| Formula | Symmetry | System | Theory | Remark | Result | measured |
|---|---|---|---|---|---|---|
| ScRh3 | Pm-3m | on the lattice of TaRh3 | WC | - | average DOS within approximately ±0.2 eV of the Fermi level 0.901 states/eV per atom; mean carrier speed at the Fermi energy 4.067 10⁵ m/s | - |
| CuSn$_{2}$Sb | R$\bar{3}$m | - | HSE06 | - | average DOS within approximately ±0.2 eV of the Fermi level 0.434 states/eV per atom; mean carrier speed at the Fermi energy 10.03 10⁵ m/s | - |
| La$_{2}$Co$_{2}$I | P$\bar{6}$m2 | - | r2SCAN | - | average DOS within approximately ±0.2 eV of the Fermi level 0.762 states/eV per atom; direction-averaged ω$_{p}$ 2.052 eV; ħω_p,ab 2.500 eV; intraband plasma energy for polarisation parallel to the c axis 0.366 eV; mean ρ$_{0}$ × λ over crystal directions 30.56 10⁻¹⁶ Ω m²; (ρλ)_ab 20.59 10⁻¹⁶ Ω m² | - |
| V$_{2}$WMn$_{2}$ | R$\bar{3}$m | - | r²SCAN+rVV10 | doubtful: a missing or small moment may come from starting with too little spin, or none | average DOS within approximately ±0.2 eV of the Fermi level 0.806 states/eV per atom | - |
| AlB2 | P6/mmm | (11-20) surface, 9.0 Å film | r²SCAN+D3(BJ) | - | average DOS within approximately ±0.2 eV of the Fermi level 0.196 states/eV per atom | - |
| MgSc5Ir4 | P4/mmm | (101) surface, 12.3 Å film | r²SCAN-L | - | average DOS within approximately ±0.2 eV of the Fermi level 0.555 states/eV per atom | - |
| Ti$_{2}$Ru$_{7}$ | Fmmm | +1.5% uniaxial strain along [001], other dimensions held | PBEsol | - | average DOS within approximately ±0.2 eV of the Fermi level 1.280 states/eV per atom; elastic strain energy 3.727 meV per atom; stress along the uniaxial loading direction (positive for tension) 5.313 GPa | - |
| FeSi | P6$_{3}$/mmc | - | r²SCAN+SOC | - | average DOS within approximately ±0.2 eV of the Fermi level 0.713 states/eV per atom; highest spin magnetic moment among all atomic sites 2.211 μ_B; maximum absolute local orbital moment 0.065 μ_B; ΔE relative to the CsCl-type structure 644.7 meV per atom | - |
| Ir$_{2}$Co$_{7}$Ni | P3m1 | - | PBEsol | - | average DOS within approximately ±0.2 eV of the Fermi level 1.097 states/eV per atom; spin polarization around the Fermi energy -20.23 %; highest spin magnetic moment among all atomic sites 1.687 μ_B | - |
| BaRu$_{2}$BP | I4mm | - | TM | - | average DOS within approximately ±0.2 eV of the Fermi level 0.240 states/eV per atom | - |
| Mo2ZrS4Te2 | P-3m1 | - | rev-vdW-DF2 | - | average DOS within approximately ±0.2 eV of the Fermi level 0.250 states/eV per atom | - |
| HfZr$_{3}$Ni$_{2}$Ge$_{2}$Si$_{2}$ | Cm | -4.5% biaxial strain in the (010) plane, other dimensions held | BEEF-vdW | - | average DOS within approximately ±0.2 eV of the Fermi level 0.507 states/eV per atom | - |
| TiMoS$_{4}$ | R3m | - | BEEF-vdW | - | average DOS within approximately ±0.2 eV of the Fermi level 0.293 states/eV per atom | - |
| Mg$_{4}$Ag$_{3}$Ge(11$\bar{2}$0) | R$\bar{3}$m | 9.3 Å film | PBEsol | - | average DOS within approximately ±0.2 eV of the Fermi level 0.332 states/eV per atom | - |
| Hf$_{4}$SnC$_{2}$Se | P$\bar{6}$m2 | - | r2SCAN | - | average DOS within approximately ±0.2 eV of the Fermi level 0.300 states/eV per atom | - |
| Ba$_{2}$NbO$_{4}$ | I4/mmm | - | r²SCAN+rVV10 | - | average DOS within approximately ±0.2 eV of the Fermi level 0.403 states/eV per atom | - |
| PdPtSi$_{2}$ | P4mm | -0.5% uniaxial strain along [100] | revTPSS | - | average DOS within approximately ±0.2 eV of the Fermi level 0.207 states/eV per atom; mean carrier speed at the Fermi energy 6.935 10⁵ m/s | - |
| CsVS$_{2}$ | C2/c | on the lattice of CsVSe2 | LDA | - | average DOS within approximately ±0.2 eV of the Fermi level 0.687 states/eV per atom; spin polarization around the Fermi energy -65.59 %; highest spin magnetic moment among all atomic sites 0.676 μ_B | - |
| WV$_{2}$TaC$_{4}$ | R3m | - | HSE06 | - | average DOS within approximately ±0.2 eV of the Fermi level 0.281 states/eV per atom | - |
| Cu3Au-type CrPt$_{3}$ | - | +1.5% biaxial strain in the (001) plane | WC | - | average DOS within approximately ±0.2 eV of the Fermi level 1.266 states/eV per atom; mean carrier speed at the Fermi energy 2.826 10⁵ m/s; spin polarization around the Fermi energy 57.13 %; highest spin magnetic moment among all atomic sites 2.712 μ_B | unstrained CrPt3 (Pm-3m): ordered moment = 2.88 μB (for Cr, polarized neutron diffraction) |
| La$_{2}$FeRhGe$_{4}$ | Amm2 | +1.5% biaxial strain in the (010) plane | TM | doubtful: the average over energy may be far from the value at the Fermi level itself, and can even change the other way | average DOS within approximately ±0.2 eV of the Fermi level 0.453 states/eV per atom | - |
| Ru3Pt | Imm2 | - | PBEsol | - | average DOS within approximately ±0.2 eV of the Fermi level 1.062 states/eV per atom; mean carrier speed at the Fermi energy 3.943 10⁵ m/s; G$_{VRH}$ 155.7 GPa; Young's modulus (Voigt–Reuss–Hill average) 404.0 GPa; polycrystalline Poisson's ratio ν (Hill average) 0.298; aggregate compressional wave velocity V$_{P}$ 5.990 km s⁻¹ | - |
| CuAgSb | P4/nmm | - | HSE06 | - | average DOS within approximately ±0.2 eV of the Fermi level 0.310 states/eV per atom; G$_{VRH}$ 26.70 GPa; Young's modulus (Voigt–Reuss–Hill average) 72.31 GPa; C11 107.5 GPa; C12 63.29 GPa; C13 66.74 GPa | - |
| YWF$_{6}$ | Fm$\bar{3}$m | +0.5% biaxial strain in the (001) plane | SCAN+rVV10 | - | average DOS within approximately ±0.2 eV of the Fermi level 1.718 states/eV per atom | - |
| PdPtB | P2/m | +2.25% biaxial strain in the (001) plane, other dimensions held | r²SCAN+SOC | - | average DOS within approximately ±0.2 eV of the Fermi level 0.286 states/eV per atom | - |
| NaFePb$_{2}$O$_{6}$ | R3 | - | PBEsol+SOC | - | average DOS within approximately ±0.2 eV of the Fermi level 0.333 states/eV per atom; highest spin magnetic moment among all atomic sites 1.975 μ_B; maximum absolute local orbital moment 0.004 μ_B | - |
| La$_{8}$Zn(110) | I4/mmm | 7.5 Å film | r²SCAN+SOC | - | average DOS within approximately ±0.2 eV of the Fermi level 1.349 states/eV per atom | - |
| Ti6PtSn2 | P-62m | - | HSEsol | - | average DOS within approximately ±0.2 eV of the Fermi level 0.591 states/eV per atom | - |
| Hf$_{3}$Si | Pm$\bar{3}$m | - | MS-B86bl | doubtful | average DOS within approximately ±0.2 eV of the Fermi level 0.793 states/eV per atom | - |
| SnGeTe2 | - | sheet, two layers, turned 180°, Sn over Ge | r²SCAN+rVV10 | - | average DOS within approximately ±0.2 eV of the Fermi level 0.200 states/eV per atom; bilayer E$_{bind}$ per unit area 0.346 J/m2 | - |
| Ag3Cu | P4/nmm | (001) surface, 15.3 Å film | HSE06 | - | average DOS within approximately ±0.2 eV of the Fermi level 0.215 states/eV per atom | - |
| NiAl$_{4}$ | I4/m | -1.2% biaxial strain in the (001) plane | LDA | - | average DOS within approximately ±0.2 eV of the Fermi level 0.403 states/eV per atom | - |